DFT results

Formula & Space group & Case & Functional & Volume [Å³ per atom] & experiment \\
\hline
Au2Pt & Immm & - & r2SCAN & 16.7 & - \\
O3SrZn2 & Immm & - & HSE06 & 12.4 & - \\
CsMnSe3Sm & Cmcm & - & r2SCAN & 32.1 & volume 31.32 Å³/atom (153 K, diffraction) \\
Nb2O11Te3 & P21212 & - & r2SCAN & 15.5 & volume 15.03 Å³/atom (diffraction) \\
Ba8CuO24W3Y4 & I4/mmm & - & r2SCAN+U & 15.0 & - \\
CdMgSTe & P3m1 & uniaxial strain ε = +0.5% along [0001] & r2SCAN & 29.2 & - \\
Zr2Pd2CuAuIn2 & P-4m2 & - & r2SCAN & 17.9 & - \\
Be3Sb2 & Ia-3 & no spin & HSE06+D3 & 17.8 & - \\
Cd5HgS3Se3 & P3m1 & - & r2SCAN+D3(BJ) & 26.9 & - \\
KCuZrTe2S & Cmcm & - & r2SCAN+rVV10 & 25.6 & - \\
Ni3Pd3Pt2 & R3m & - & MACE-MPA-0 (machine-learned potential) & 14.0 & - \\
AlPd7 & Fm-3m & - & AM05 & 14.3 & - \\
Nb10ZnAl4 & P2/m & - & r2SCAN & 17.0 & - \\
Ba3Li16Te11 & R-3m & - & r2SCAN+rVV10 & 27.1 & - \\
iridium diphosphide (IrP2) & P21/c & - & r2SCAN+rVV10 & 15.2 & - \\
LaMn2P2 & I4/mmm & - & r2SCAN & 18.5 & - \\
AgGaTeS & I212121 & - & r2SCAN+rVV10 & 25.2 & - \\
Cs2Se4Si & C2/m & - & r2SCAN+rVV10 & 34.9 & volume 35.12 Å³/atom (298 K, diffraction) \\
Ag7Al3 & Pmm2 & - & PET-MAD-S 1.6 (machine-learned potential) & 16.8 & - \\
Ag2MgS4Sn & Ama2 & - & PBEsol & 23.2 & - \\
BrINp2O2 & P4mm & - & r2SCAN+rVV10 & 22.7 & - \\
Be2Hg3S4Se & Imm2 & - & PBEsol & 20.9 & - \\
AcKSe4Si & P21/m & - & r2SCAN+rVV10 & 29.6 & - \\
ordered Mg0.75Zn0.25Te & P-43m & - & r2SCAN0 & 32.1 & - \\
Ge3In4PbTe4 & Pm & +1.5% biaxial strain parallel to (001) & HSE06+D3(BJ) & 31.6 & - \\
AuFeSn2 & P-3m1 & - & r2SCAN & 20.7 & - \\
CrAlB & Cmcm & - & r2SCAN & 10.1 & - \\
As2K5Sb2 & C2/m & - & r2SCAN+rVV10 & 34.9 & - \\
As3B7Sb4 & R3 & - & r2SCAN & 16.1 & - \\
tellurium(IV) oxide (TeO2) & P212121 & - & rev-vdW-DF2 & 15.0 & volume 15.23 Å³/atom (diffraction) \\
ordered Cd0.5Hg0.5Te & P4/nmm & superlattice with a 2 + 2 repeat & r2SCAN & 28.5 & - \\
Ni5B2 & Cmmm & - & PBEsol & 9.0 & - \\